Computed values

Within r2SCAN+rVV10, CaMg2BiAs (P3m1) (at 600 K) is found to have a lattice thermal conductivity (κl) along [100] of 1.8 W/(m·K), a κph ∥ b of 1.8 W/(m·K) and a lattice thermal conductivity along the c axis of 1.6 W/(m·K).

C9H10HoN3O9 (P-1) was studied in HSE (remark: 4f levels left out), where its computed energy band gap equals 4.26 eV.

Within HSE06+BSE, La2FeCoO6 (R-3) (-2.25% uniaxial strain along [0001]) (remark: doubtful) is found to have a lowest direct exciton binding energy of 0.666 eV.

Ti6Ir5Cu (Cmmm) was studied in r²SCAN, where its reflectivity at 450 nm equals 49 %, its reflectivity at 550 nm equals 49 %, its reflectivity at 633 nm equals 53 % and its reflectivity at 650 nm equals 54 %.

Sr3NiIr2O9 (P-3m1) was studied in r2SCAN+U, where its EFG Vzz (Ni) equals -0.07 ×10²¹ V/m², its Ni quadrupolar asymmetry parameter ηQ equals 0.00, its magnitude of the Ni quadrupole coupling constant equals 0.280 MHz and its highest ν_NQR(Ni) equals 0.140 MHz.

La3Al (Pm-3m) was studied in mBEEF, where its DOS near EF (about ±0.2 eV) equals 1.318 states/eV per atom and its mean Fermi speed equals 3.202 10⁵ m/s.

A neutral vacancy on the N sublattice (V_N) (site 1 of 5) in Ta3W2N5 (Amm2) (50-atom cell, chemical potentials of the pure elements) was studied in r2SCAN+SOC (remark: doubtful: it includes the strain energy of another functional's geometry), where its E_f equals 2.33 eV.

Within r²SCAN, the (010) surface of Sr2Zn2As3 (C2/m) (ending in Sr2Zn2As3 over Sr2Zn2As3, from the bulk band edges) is found to have a surface ionization potential of 3.28 eV.

Ba3Ag2Te4 (C2/m) was studied in HSE06+SOC, where its undoped Seebeck coefficient at 900 K equals -217 μV/K.

Within r²SCAN, CaMnC (P4/mmm) is found to have a mean atomic volume of 17.6 A^3/atom.

Within r²SCAN, scheelite-type HfSiO4 (I41/a) (+1.2% biaxial strain in the (110) plane) is found to have a wavenumber of the lowest-lying optical phonon at the Brillouin zone centre (negative if imaginary) of 142.6 cm^-1, an orientationally averaged electronic relative permittivity εr,∞ of 4.028 and a directionally averaged long-wavelength refractive index of 2.007. In the lab, unstrained HfSiO4 (phase not stated) shows an electronic permittivity of 3.8.

K6Na3AlSb4 (P63/mmc) was studied in r2SCAN+rVV10, where its mean atomic volume equals 33.1 A^3/atom. In experiments on it, the volume is 33.66 Å³/atom (diffraction).